Simulation summary

With DFT-r2SCAN, we obtain for Ag$_2$Cr$_2$SbS$_6$ (space group C2/m, No. 12) a percentage change in lattice constant a for a volume change of 1% of 0.30, a per cent change in b-axis length for a unit-cell volume change of 1 per cent of 0.39 and a percent change in lattice parameter c per 1% change in volume of 0.81.

With DFT-HSE06, we obtain for aragonite-type lanthanum borate a magnetic moment of 0.00 μB per atom.

Calculations on NbZnAl (space group Amm2, No. 38) with DFT-r2SCAN yield an electron population outside the atomic regions per formula unit of 0.07.

With DFT-r2SCAN, we obtain for AgMnSnSe$_4$ (space group Imma, No. 74) (at T = 300 K) a heat-carrier mean free path (median) of 48 nm, a median speed of heat-carrying phonons of 2.0 km s⁻¹ and a τ$_{median}$ of heat-conducting phonons of 20 ps.

Calculations on NaTa$_3$N$_5$ (space group Cmcm, No. 63) with DFT-HSE06 yield a calculated E$_{gap}$ of 0.00 eV.

Calculations on Sr$_2$CaTe$_3$ (space group P$\bar{3}$m1, No. 164) with r2SCAN+rVV10 yield a tellurium 5s occupation number per atom of 1.8, a centroid of the occupied Te 5s PDOS (E$_{VBM}$ = 0) of -9.85 eV, a tellurium 5p occupation number per atom of 5.4 and a centroid of the occupied Te 5p PDOS (E$_{VBM}$ = 0) of -1.43 eV.

With r2SCAN+DMFT at 600 K with a fixed double counting, paramagnetic, we obtain for spinel MgTi$_2$S$_4$ (space group Fd$\bar{3}$m, No. 227) (double counting: fixed, bands: r2scan, kelvin: 600) a DMFT bandgap E$_g$ in the PM phase of 0.0 eV, a maximum single-axis long-lived local moment of the paramagnetic phase from DMFT of 0.60 μ_B and a maximum root-mean-square z component of the instantaneous local moment in DMFT of 1.51 μ_B.

With DFT-HSE06, we obtain for Rb4Cd2WO2F10 (space group Pm) a calculated E$_{gap}$ of 4.73 eV.

Calculations on Fr2NaI (space group P4/mmm) with r2SCAN+rVV10 yield a formation enthalpy of -0.81 eV per atom.

Calculations on Ca4RhGa (space group C2/c) with DFT-r2SCAN yield a C46 of 4.5 GPa.

Calculations on S at the O position (S$_\text{O}$) in BeSeO$_3$·H$_2$O (space group P2$_1$2$_1$2$_1$, No. 19) (4a site, fractional coordinates 0.21, 0.83, 0.88, growth limit where the defect forms most readily) with r2SCAN with HSE06 band edges yield an energy of defect formation with the Fermi level at the gap centre of 4.13 eV.

With DFT-r2SCAN, we obtain for MgTi$_4$Ni$_5$ (space group P4/mmm, No. 123) a volume-normalized absorption cross section of a small nanosphere in water (400–700 nm) of 11 μm²/μm³ and a volume-normalized absorption cross section of a small nanosphere in water (700–1350 nm) of 9.2 μm²/μm³.

Calculations on Rb2ReO2F4 (space group Cmc21) with DFT-r2SCAN yield a rubidium 4p occupation number per atom of 6.0, a centroid of the occupied Rb 4p PDOS (E$_{VBM}$ = 0) of -10.46 eV, a rhenium 5d occupation number per atom of 4.0, a centroid of the occupied Re 5d PDOS (E$_{VBM}$ = 0) of -6.14 eV, an oxygen 2p occupation number per atom of 4.7 and a centroid of the occupied O 2p PDOS (E$_{VBM}$ = 0) of -4.46 eV.

Calculations on the (100) surface plane of Tb$_2$MgGe$_2$ (space group P4/mbm, No. 127) (top layer half a plane of Mg, then Ge) with DFT-r2SCAN yield a WF of 3.86 eV.

Calculations on hole-type charge carriers in Ba$_2$SrSc$_2$O$_6$ (space group I4/mmm, No. 139) with HSE06 with spin–orbit coupling yield a Seebeck coefficient S at T = 300 K and doping concentration 1e+18 cm⁻³ of 559 uV/K, a Seebeck coefficient S at T = 300 K and doping concentration 1e+19 cm⁻³ of 360 uV/K, a Seebeck coefficient S at T = 300 K and doping concentration 1e+20 cm⁻³ of 164 uV/K and a Seebeck coefficient S at T = 300 K and doping concentration 1e+21 cm⁻³ of 49 uV/K.

Calculations on the H interstitial (H$_\text{i}$) in BaAgScS$_3$ (space group Pnma, No. 62) (in the growth environment that most promotes this defect) with r2SCAN with HSE06 band edges yield an energy of formation for net charge +1 with the electron chemical potential at the VBM of 0.46 eV, an energy of formation for net charge 0 with the electron chemical potential at the VBM of 2.21 eV and an energy of formation for net charge -1 with the electron chemical potential at the VBM of 3.24 eV.

Calculations on BOF (space group Cm) with r2SCAN and r2SCAN+rVV10 yield a RI for light linearly polarised in the direction θ = 56° (from z), φ = 180° (from x) of 1.354, a RI for light linearly polarised in the direction θ = 34° (from z), φ = 0° (from x) of 1.429 and a n$_b$ of 1.558.

With SG4, we obtain for AgGa$_3$ (space group P4/mmm, No. 123) a lowest ω$_{opt}$(Γ) (< 0 if imaginary) of 30.84 cm-1.

With DFT-PBEsol, we obtain for L12 CrPt$_3$ (space group Pm$\bar{3}$m, No. 221) a density of states N(E) averaged over approximately E$_F$ ± 0.2 eV of 1.189 states/eV per atom, a ⟨v$_F$⟩ of 2.990 10⁵ m/s, a spin polarization ratio near the Fermi energy of 58.33 % and a max. atomic spin moment m$_s$ of 2.639 μ_B. As measured, it has an ordered moment of 2.88 μB (for Cr, polarized neutron diffraction).

Calculations on SrPd$_2$GaAl (space group P4/nmm, No. 129) with DFT-r2SCAN yield a width of the hyperbolic region of 0.00 eV and a mean imaginary part of the interband dielectric function from 800 to 2500 nm of 45.

With DFT-r2SCAN, we obtain for AuAg3 (space group I4/mmm) (-1% biaxial strain in the (001) plane) an a-axis length of 4.068 Å, a c of 8.329 Å, a ρ$_{calc}$ of 12.54 g/cc, an average nearest-neighbor distance ⟨d$_{NN}$⟩ of 2.877 Å, a shortest Ag–neighbor distance in the first coordination shell of 2.877 Å and a maximum distance from Ag to its first-shell neighbors of 2.911 Å.

Calculations on LaTh$_3$Se$_4$ (space group Cmmm, No. 65) with r2SCAN+rVV10 yield a distance between the nearest thorium and selenium atoms of 2.96 Å and a distance between the nearest lanthanum and selenium atoms of 2.99 Å.

Calculations on monolayer WSe2 on VTe2 with r2SCAN+rVV10 yield an unrelaxed W$_{sep}$ of 0.284 J/m^2, a height of the monolayer above the substrate surface of 3.676 Å, a contact work function of 4.835 eV and a change in E$_{vac}$ after adding the 2D layer of -0.031 eV.

With DFT-HSE06, we obtain for Ba4Ca2SnGeTe8 (space group C2/m) a ρ$_{calc}$ of 5.154 g/cc, an average nearest-neighbor distance ⟨d$_{NN}$⟩ of 3.255 Å, an a-axis length of 16.34 Å, a length of lattice vector b of 9.411 Å, a c of 9.454 Å and a β (conventional cell) of 125.3 degrees.